Simulation summary

With DFT-PBE, we obtain for a (101)-oriented surface of L10 AuCu an E$_{surf}$ of 0.94 J/m^2.
With DFT-r2SCAN, we obtain for NbPt (P6$_{3}$/mmc) a V/N of 19.0 Å3/atom.
Calculations on HNa$_{2}$Sb (Cmcm) with DFT-r2SCAN yield a crystal density of 2.69 g/cm^3 and an energy above the convex hull of competing phases of 43 meV per atom.
With PBE0, we obtain for HfLi$_{2}$O$_{4}$Zn (I$\bar{4}$m2) a V/N of 9.9 Å3/atom.
Calculations on B$_{6}$Co$_{11}$Ni$_{12}$ (Fm$\bar{3}$m) with DFT-r2SCAN yield a maximum local magnetic moment of 2.28 Bohr magnetons, a magnetization of 0.87 T, a modulus of the electron spin polarization P(E$_{F}$) of 55 % and a FM stabilisation energy against the most favourable competing order of 40 meV per magnetic atom.
With DFT (LDA), we obtain for sodium titanium disulfide (NaTiS$_{2}$) (R$\bar{3}$m) a lowest zone-centre optic mode frequency (negative when imaginary) of 159.6 1/cm.
Calculations on AuLiScSi$_{2}$ (I$\bar{4}$m2) with DFT-r2SCAN yield a crystal density of 6.29 g/cm^3, an energy above the convex hull of competing phases of 12 meV per atom, an E$_{coh}$ of 4.27 eV atom⁻¹ and a DOS at the Fermi level of 0.21 per eV per atom.
With rev-vdW-DF2, we obtain for kotulskite (palladium monotelluride) (P6$_{3}$/mmc) a V/N of 22.3 Å3/atom. Experiment gives it a volume of 21.17 Å³/atom (diffraction).